Simulation summary

Calculations on TlNO<sub>3</sub> (R3m) with PBEsol (remark: doubtful) yield a directionally averaged hole effective mass (harmonic mean) of 3.279 m_e.
Calculations on orthorhombic Li5MnH8 (#65) with r2SCAN yield an electron effective mass of 3.70 m_e.
Calculations on Sm<sub>2</sub>EuBeO<sub>5</sub> (P2<sub>1</sub>/c) with r2SCAN yield a separation of the two highest valence bands in the VBM spin channel of 0.00 eV.
With r2SCAN+rVV10 with HSE06 band edges, we obtain for cubic CdTe(110) on a tetragonal GeO<sub>2</sub>(100) substrate a VBO (CdTe − GeO<sub>2</sub>) of 3.36 eV and a CBO (CdTe − GeO<sub>2</sub>) of 0.90 eV.
With r2SCAN, we obtain for Gd<sub>7</sub>YO<sub>12</sub> (I2<sub>1</sub>2<sub>1</sub>2<sub>1</sub>) a specific heat capacity at constant volume c<sub>V</sub> (T = 298 K) of 0.300 J g⁻¹ K⁻¹.
With r2SCAN, we obtain for ordered Sr<sub>0.5</sub>Ca<sub>0.5</sub>ZnF<sub>4</sub> (I-4) (remark: signs depend on the cell's orientation) a nonlinear optical coefficient d<sub>31</sub> of -0.02 pm/V and a nonlinear optical coefficient d<sub>14</sub> of 0.01 pm/V.
With r2SCAN, we obtain for FePd<sub>4</sub>Cu<sub>5</sub> (P4/mmm) a small-sphere absorption in water over the 400–700 nm range of 17 μm²/μm³ and a small-sphere absorption in water over the 700–1350 nm range of 4.4 μm²/μm³.
Calculations on a sheet of WMoS2Se2 (P2/m) (2 layers) with MS1 yield a calculated band gap of 1.31 eV. In the lab, WMoS2Se2 (alloy, P63/mmc) shows an optical gap of 1.74 eV (nanostructure, UV-Vis absorbance).
Calculations on Li<sub>3</sub>BiBr<sub>6</sub> (C2) with r2SCAN+rVV10 yield an avg. Bader charge (Li) of 0.91 e, an avg. Bader charge (Bi) of 1.52 e and an avg. Bader charge (Br) of -0.71 e.
Calculations on Y<sub>5</sub>Pd<sub>2</sub>Te<sub>2</sub> (Cmce) with r2SCAN+rVV10 yield a Drude plasma energy ħΩ_p of 1.97 eV, a root-mean-square Fermi velocity of 2.12 ×10⁵ m/s, a ρλ of 30.2 ×10⁻¹⁶ Ω m², a lowest Drude plasma frequency of 1.49 eV, a maximum Drude plasma frequency of 2.26 eV and a ρλ along the most favorable axis of 24.3 ×10⁻¹⁶ Ω m².
Calculations on Fe<sub>5</sub>Co<sub>4</sub>Ge (C2/m) with r2SCAN yield an average vacancy-set energy of 1.18 eV.
Calculations on CrAgAl2 (P4/mmm) with r2SCAN (remark: metallic, and in good metals electrons carry most of the heat) yield a ratio of bulk modulus to shear modulus of 1.76, a longitudinal wave velocity of 5.84 km s⁻¹, a v<sub>t</sub> of 3.32 km s⁻¹, an average sound velocity of 3.69 km s⁻¹, a Θ<sub>D</sub> of 445 K and a minimum lattice thermal conductivity of 1.1 W m-1 K-1.
With r2SCAN+U, we obtain for rhombohedral CsK2CeF6 (#146) a distance to the convex hull of 46 meV atom⁻¹ and a theoretical density of 3.45 g/cm3.
Calculations on PtCrO2 (R-3m) with r2SCAN+U yield a Pt 5d PDOS at E<sub>F</sub> (states/eV/Pt atom) of 0.31, a Cr 3d PDOS at E<sub>F</sub> (states/eV/Cr atom) of 0.007 and an O 2p PDOS at E<sub>F</sub> (states/eV/O atom) of 0.010.
Calculations on ordered In<sub>0.125</sub>Ga<sub>0.875</sub>As (F-43m) with r2SCAN yield a distance to the convex hull of 14 meV atom⁻¹, a cohesive energy of 3.26 eV atom⁻¹ and a theoretical density of 5.32 g/cm3.
Calculations on orthorhombic antiperovskite Sr<sub>3</sub>SiO (at 600 K) with r2SCAN+rVV10 yield an a-axis lattice thermal conductivity of 1.4 W m-1 K-1, a lattice contribution to the b-axis thermal conductivity of 1.4 W m-1 K-1 and a lattice thermal conductivity along the c axis of 1.5 W m-1 K-1.
Calculations on LaFe2Ga (Pmma) with r2SCAN yield an atomic volume of 18.8 Å^3/atom.
Calculations on Al replacing Sn in CdSnSbP (Cc) with r2SCAN+rVV10 with HSE06 band edges yield a (0/-) charge transition level above the VBM of 0.02 eV and a (0/-) charge transition level below the CBM of 0.57 eV.
With r2SCAN, we obtain for Ca<sub>2</sub>InGa<sub>2</sub> (C2/m) an atomic volume of 24.9 Å^3/atom.
Calculations on Pd3In2P (Cmcm) with r2SCAN yield a G of 34 GPa and a Young's modulus of elasticity of 94 GPa.
Calculations on Ba3Bi4O (P21/c) with r2SCAN+rVV10 yield a Bader volume averaged over Ba sites of 29.7 Å^3, a Bader volume averaged over Bi sites of 44.2 Å^3 and a Bader volume averaged over O sites of 18.4 Å^3.
Calculations on CeAuIn (P-62m) with r2SCAN yield a G of 34.5 GPa, a Young's modulus of elasticity of 90.3 GPa, a Poisson coefficient of 0.31, a theoretical density of 10.1 g/cm3, a K of 78.0 GPa and an elastic anisotropy (universal index) of 0.65.
Calculations on CaZn (Pnma) with r2SCAN yield a calculated band gap of 0.00 eV.
Calculations on C8H8Cu3Na2O16 (P-1) with r2SCAN+rVV10 yield a closest H–C contact distance of 1.10 Å, a closest C–O contact distance of 1.24 Å, a closest Cu–O contact distance of 1.94 Å and a closest Na–O contact distance of 2.29 Å.
With r2SCAN, we obtain for In14SnBi (P4/mmm) a DOS at the Fermi level (SOC included) of 0.44 per eV per atom.
Calculations on Hf2GeSb3 (P-4m2) with r2SCAN yield a G of 49.9 GPa, a Young's modulus of elasticity of 128 GPa, a Poisson coefficient of 0.29, a theoretical density of 9.87 g/cm3, a K of 99.6 GPa and an elastic anisotropy (universal index) of 1.1.
With r2SCAN, we obtain for o-Fe<sub>7</sub>C<sub>3</sub> (Pnma) (remark: metallic, and in good metals electrons carry most of the heat) a ratio of bulk modulus to shear modulus of 2.71, a longitudinal wave velocity of 6.87 km s⁻¹, a v<sub>t</sub> of 3.42 km s⁻¹, an average sound velocity of 3.83 km s⁻¹, a Θ<sub>D</sub> of 546 K and a minimum lattice thermal conductivity of 1.7 W m-1 K-1.
Calculations on the Sn 3d5/2 photoelectron line of LiNbO3-type ZnSnO<sub>3</sub> with HSE06 yield a VBM-referenced binding energy (BE) of 480.97 eV.
With r2SCAN, we obtain for Na<sub>2</sub>ScPuS<sub>4</sub> (P2/m) an avg. Bader charge (Na) of 0.87 e, an avg. Bader charge (Sc) of 1.89 e, an avg. Bader charge (Pu) of 1.81 e and an avg. Bader charge (S) of -1.36 e.
With vdW-DF-cx, we obtain for TaNb3V (Cm) a mean density of states in a window of roughly ±0.4 eV centred on E<sub>F</sub> of 1.468 states/eV per atom.
Calculations on CuTiTeO5 (Pmma) with r2SCAN+rVV10 yield a ΔE<sub>f</sub> of -1.78 eV atom⁻¹.
Calculations on Ca<sub>2</sub>SeI<sub>2</sub> (R-3m) with r2SCAN+rVV10 yield an E(VB) − E(VB−1) of 0.00 eV.